## barium antimonate (BaSb2O6) in P-31m
r2SCAN+rVV10 results
V/N: 15.6 Å^3/atom
measured: volume 15.59 Å³/atom (294 K, diffraction)

## B4 Be1 Li1 N5 in C2/c
r2SCAN+rVV10 results
V/N: 9.2 Å^3/atom

## Ba1 Pd1 S3 Ti1 in Cmcm
r²SCAN results
V/N: 20.7 Å^3/atom

## Au1 Bi2 La1 in P4/nmm
r²SCAN results
V/N: 28.2 Å^3/atom

## Mg2 N2 Sr1 in P-3m1
MS2 results
V/N: 14.3 Å^3/atom

## Co6 Ta1 W1 in P-6m2
r²SCAN results
V/N: 11.4 Å^3/atom

## Ca2 In1 Pd2 in C2/c
r²SCAN results
V/N: 23.0 Å^3/atom

## HfMoN2 in P-6m2
r²SCAN results
V/N: 10.8 Å^3/atom